{"formula": "monoclinic Na2Li2TiS2O2", "sg": "#12", "case": "at 4 GPa", "xc": "DFT (PBEsol)", "cell volume per atom [Å³ per atom]": 13}
{"formula": "trigonal cesium lithium manganese chloride (CsLiMnCl6)", "sg": "#149", "xc": "r²SCAN+U+rVV10", "cell volume per atom [Å³ per atom]": 29}
{"formula": "Sr4Hf2.286Ti0.714O10", "sg": "#139", "case": "randomly substituted solid solution", "xc": "r2SCAN meta-GGA", "cell volume per atom [Å³ per atom]": 14}
{"formula": "orthorhombic Mg2CdSc3Ta3 intermetallic", "sg": "#42", "xc": "DFT (PBEsol)", "cell volume per atom [Å³ per atom]": 20}
{"formula": "InAlSb (In fraction 0.378)", "sg": "#216", "case": "randomly substituted solid solution", "xc": "r²SCAN+rVV10", "cell volume per atom [Å³ per atom]": 31}
{"formula": "half-Heusler TiNiGe", "sg": "F-43m", "xc": "DFT (PBEsol)", "cell volume per atom [Å³ per atom]": 15}
{"formula": "La11Rh4Ga9", "sg": "Cmmm", "xc": "r2SCAN meta-GGA", "cell volume per atom [Å³ per atom]": 25}
{"formula": "tetragonal lanthanum molybdenum oxide (LaMoO4)", "sg": "#88", "xc": "r2SCAN meta-GGA", "cell volume per atom [Å³ per atom]": 14}
{"formula": "orthorhombic CaPt2Zn3 intermetallic", "sg": "#63", "xc": "r2SCAN meta-GGA", "cell volume per atom [Å³ per atom]": 18}
{"formula": "cubic Fr2NaSbBr6", "sg": "#225", "xc": "r²SCAN+rVV10", "cell volume per atom [Å³ per atom]": 36}
{"formula": "Y2AlS", "sg": "Cmcm", "xc": "r2SCAN meta-GGA", "cell volume per atom [Å³ per atom]": 23}
{"formula": "TaCd7Sn8Sb8As8", "sg": "P1", "xc": "r²SCAN+rVV10", "cell volume per atom [Å³ per atom]": 31}
{"formula": "NbV2B4", "sg": "Immm", "xc": "r2SCAN meta-GGA", "cell volume per atom [Å³ per atom]": 9}
{"formula": "trigonal Sn2TiS2Se4", "sg": "#156", "xc": "r²SCAN+D3(BJ)", "cell volume per atom [Å³ per atom]": 24}
{"formula": "tetragonal Li2AgAsS4", "sg": "#121", "xc": "r2SCAN meta-GGA", "cell volume per atom [Å³ per atom]": 21}
{"formula": "hexagonal SrMg3Ag2 intermetallic", "sg": "#191", "xc": "r2SCAN meta-GGA", "cell volume per atom [Å³ per atom]": 24}
{"formula": "tetragonal Cs2SeI4", "sg": "#139", "case": "(001) plane strained biaxially by -3%", "xc": "r2SCAN meta-GGA", "cell volume per atom [Å³ per atom]": 51}
{"formula": "cubic zinc copper oxide (Zn3CuO4)", "sg": "#221", "xc": "r²SCAN+D3(BJ)", "cell volume per atom [Å³ per atom]": 9}
{"formula": "La9Co2NiBi3", "sg": "P-3m1", "case": "+1.2% uniaxial strain along [1-100]", "xc": "DFT (PBEsol)", "cell volume per atom [Å³ per atom]": 29}
{"formula": "tetragonal MnCu8 intermetallic", "sg": "#139", "xc": "r2SCAN meta-GGA", "cell volume per atom [Å³ per atom]": 12}
{"formula": "orthorhombic IrCo5Pt2 intermetallic", "sg": "#38", "xc": "r2SCAN meta-GGA", "cell volume per atom [Å³ per atom]": 13}
{"formula": "AgAl0.733Sc0.267O2", "sg": "#166", "case": "randomly substituted solid solution", "xc": "r2SCAN meta-GGA", "cell volume per atom [Å³ per atom]": 12}
{"formula": "pseudo-scheelite CsO4I", "xc": "HSE06 hybrid DFT", "cell volume per atom [Å³ per atom]": 22, "experiment": "volume 21.20 Å³/atom (diffraction)"}
{"formula": "triclinic C10H13O11Pr", "sg": "#2", "xc": "r²SCAN+rVV10", "cell volume per atom [Å³ per atom]": 9}